DFT results

At the r2SCAN level, dolomite-type B2CaO6Sn shows a me* of 0.72 m₀.
According to r2SCAN, KS2Ti [R-3m] (remark: the magnetic order is undecided) has a largest atomic magnetic moment of 0.78 Bohr magnetons, a saturation magnetisation μ_0M_s of 0.00 T, a magnitude of the spin polarization at the Fermi level of 0.0 % and a ferromagnetic stabilization energy relative to the lowest competing magnetic order of -1 meV per magnetic atom.
At the r2SCAN level, K2SiTe3 [P-1] shows a pressure dependence of the mean index of refraction d⟨n⟩/dP of 110.07 10⁻³ per GPa, a maximum stress-optic coefficient of 90.5 per TPa, a maximum M2 (longitudinal acoustic mode) of 398.08 10⁻¹⁵ s³/kg and a maximum Brillouin figure of merit n⁷p²/(ρv) of 2291.8 10⁻⁹ m² s/kg.
According to r2SCAN, CdPd2Zn [I4/mmm] has a total magnetic moment per atom of 0.00 μ_B/atom.
According to PBEsol+DMFT at 600 K, GeMnO3 [Pmma] has a smaller of the magnetic-ion shares of the valence and conduction band edge states in DMFT, taken as 0 when no gap exists or a wide band sets it of 0.0 %.
According to PBEsol, BiLa4Sb3 [Pm-3m] has a S-wave velocity of the polycrystalline material of 2.095 km s⁻¹ and an elastic Debye temperature θD of 214.4 K.
At the PBEsol level, AlAsNP [Pmm2] (remark: without LO-TO splitting) shows a highest optical phonon frequency at Γ of 691 1/cm.
At the HSE06, on r2SCAN's cells level, AgReO4 [I41/a] shows a HSE06 band gap volume deformation potential of 5.83 eV and a HSE06 gap pressure coefficient ∂Eg/∂p of -120.7 meV per GPa.
According to r2SCAN, AgSbYb [P63mc] has a crystallographic density Dx of 9.15 g/cm3, a signed distance to the hull of all other phases (positive above) of -26 meV/atom, an atomization energy per atom of 3.25 eV/atom and a density of states at the Fermi level of 0.18 per eV per atom.
According to r2SCAN, HfLaN2 [P4/nmm] has a total magnetic moment per atom of 0.00 μ_B/atom.
At the PET-OMat-S (machine-learned potential) level, PtRuSi2Ti [I-4m2] shows a softest optical mode frequency at q = 0 (negative if unstable) of 68.45 1/cm.
According to LDA, CHfNTi [P4/mmm] has an average volume per atom of 10.5 Å^3/atom.
At the r2SCAN+rVV10 level, Ba2Cl2O2Pd [I4/mmm] shows a crystallographic density Dx of 5.64 g/cm3, a signed distance to the hull of all other phases (positive above) of 26 meV/atom and an atomization energy per atom of 4.81 eV/atom.
According to PBE+D3(BJ), a free-standing 2D crystal of 1T-HfS2 [P-3m1] (1L) has a cleavage energy Ecl of 0.40 J/m2.
According to PET-MAD-S 1.6 (machine-learned potential), HfN4Nb2V [P-6m2] has a ΔHf of -1.42 eV/atom.
According to HSE06, BaThS3 [Cmcm] has a theoretical minimum direct band gap of 2.98 eV, a crystallographic density Dx of 5.36 g/cm3 and a signed distance to the hull of all other phases (positive above) of 45 meV/atom.
At the r2SCAN+rVV10 level, HgP2 [Pna21] shows a crystallographic density Dx of 6.39 g/cm3, a signed distance to the hull of all other phases (positive above) of 3 meV/atom and an atomization energy per atom of 2.61 eV/atom.
According to HSE06, tetragonal Ag2CdI4 [I-42m] has a theoretical minimum direct band gap of 2.83 eV.
According to r2SCAN+rVV10, CdLi2Se2 [P-4m2] has a ΔHf of -1.07 eV/atom.
According to r2SCAN, Mg3Rh3Pb [R-3m] has a ħω_p (r²SCAN) of 3.55 eV, a ρ(300 K) for 8 nm × 8 nm wire from r2SCAN of 27.8 uOhm cm, an electrical resistivity due to phonon scattering at 77 K, calculated with Ziman's formula and the r2SCAN functional of 1.44 uOhm cm, a temperature coefficient of resistivity (TCR) due to electron-phonon scattering at 300 K, calculated with r2SCAN of 0.361 % per K, an electron transport lifetime τtr at 300 K (Drude model, r2SCAN) of 44.1 fs and a resistivity ratio of the least conductive to the most conductive direction at the r2SCAN level of 1.42.
According to PBE, B2 AlRu (biaxially strained by -1% in the (001) plane) has a DOS within ~0.2 eV of EF of 0.791 states/eV per atom, a mean Fermi speed of 5.539 10⁵ m/s, a directionally averaged bare plasma frequency of 7.749 eV, an intraband plasma energy for polarisation parallel to the basal plane of 7.742 eV, an intraband plasma frequency ωp (E ∥ c) of 7.762 eV and a direction-averaged ρλ of 5.609 10⁻¹⁶ Ω m².
At the RPBE level, a (0001) slab of HfZr [P-6m2] shows a DFT-RPBE N2 dissociation barrier starting from the gas-phase molecule of 0.02 eV, an activation barrier Ea for N2(ads) dissociation calculated with the RPBE functional of 0.77 eV, a RPBE E_ads(N2, molecular) of -2.83 eV and a final-state energy EFS for N2 dissociation (adjacent fragments, RPBE) of -4.99 eV.
At the PET-OMat-S+D3(BJ) (machine-learned potential) level, monoclinic Ge2In2O7 shows an average volume per atom of 13.3 Å^3/atom. In the lab, it shows a volume of 12.73 Å³/atom (300 K, diffraction).
At the r2SCANh level, BiLaO6Ra2 [P-3m1] shows a total magnetic moment per atom of 0.00 μ_B/atom.
According to r2SCAN, Mg5Ni2O8 [Immm] has an average volume per atom of 9.6 Å^3/atom.
According to PBE+D3(BJ), 1T-S2Sn (biaxially strained by -1.6% in the (0001) plane) has a GH of 23.74 GPa, a polycrystalline Young's modulus (Hill) of 59.26 GPa, a c11 of 140.3 GPa, a c12 of 38.06 GPa and a c13 of 14.14 GPa.
According to r2SCAN, Au6Na2Zn11 [R-3m] has a crystallographic density Dx of 10.12 g/cm3, a signed distance to the hull of all other phases (positive above) of 2 meV/atom, an atomization energy per atom of 2.26 eV/atom and a density of states at the Fermi level of 0.24 per eV per atom.
At the GFN1-xTB (tight binding) level, fluorite-type CoSi2 (remark: without LO-TO splitting) shows a highest optical phonon frequency at Γ of 336 1/cm.
At the r2SCAN level, 1T-Se2Ta shows a ΔHf of -0.91 eV/atom.
At the r2SCAN level, Ga2LiO6Sb [Pmn21] shows a ΔHf of -1.95 eV/atom.
According to r2SCAN+rVV10, AlGaRu [P4/nmm] has an average volume per atom of 13.7 Å^3/atom.
At the r2SCAN level, Ni3InPbS2 [R-3m] shows a total magnetic moment per atom of 0.00 μ_B/atom.